Sr2MgRhZn6 (R-3m) | r2SCAN | imaginary part of the interband dielectric function at 3 eV: 7.5 | imaginary part of the interband dielectric function at 5 eV: 4.0
rock-salt gallium telluride (Fm$\bar{3}$m, no. 225) | LDA | V/N: 24 Å^3/atom; vs observed: GaTe (C2/m): volume = 29.94 Å³/atom (diffraction)
CrMnYO5 (#14) | r2SCAN+U | m$_e$* at 9° from [101]: 6.3 m_e | electron effective mass along [010]: 9.5 m_e | m$_e$* at 13° from [10$\bar{1}$]: 12 m_e
CuGeMg$_4$Pd$_3$Sb$_3$ (R3m, no. 160) | r2SCAN+rVV10 | V/N: 20 Å^3/atom
MgBe$_4$Se$_5$ (magnesium beryllium selenide) (P2$_1$, no. 4) | r2SCAN+rVV10 | incompressibility: 73 GPa
MnCoGe2 (P21) | r2SCAN | heat of formation: 0.0 eV/atom
CaLa$_2$Pt$_4$Ga$_3$ intermetallic (P$\bar{4}$m2, no. 115) | r2SCAN | mean Ca Bader volume: 12.6 Å^3 | mean La Bader volume: 22.0 Å^3 | mean Pt Bader volume: 25.9 Å^3 | mean Ga Bader volume: 16.1 Å^3
Ag2GaAl (Pmm2) | r2SCAN (remark: metallic, and in good metals electrons carry most of the heat) | bulk modulus divided by modulus of rigidity: 2.68 | speed of longitudinal sound waves: 4.26 km/s | S-wave velocity V$_S$: 2.13 km/s | Debye velocity: 2.38 km/s | Debye temperature: 278 K | minimum lattice thermal conductivity: 0.73 W/m·K
Cu2HfP2 (P-3m1) | HSE06 | heat of formation: -0.7 eV/atom
Yb$_2$Au$_3$Sn$_2$ intermetallic (R$\bar{3}$m, no. 166) | r2SCAN | heat of formation: -0.7 eV/atom
Zr2Fe (I4/mcm) | r2SCAN | heat of formation: 0.0 eV/atom
CoGeS$_4$ (P1, no. 1) | r2SCAN+rVV10 | density: 3.88 g/cm3 | energy above the lowest-energy combination of other phases: 38 meV atom⁻¹ | cohesive energy E$_c$: 3.97 eV/atom | D(E$_F$): 0.16 per eV per atom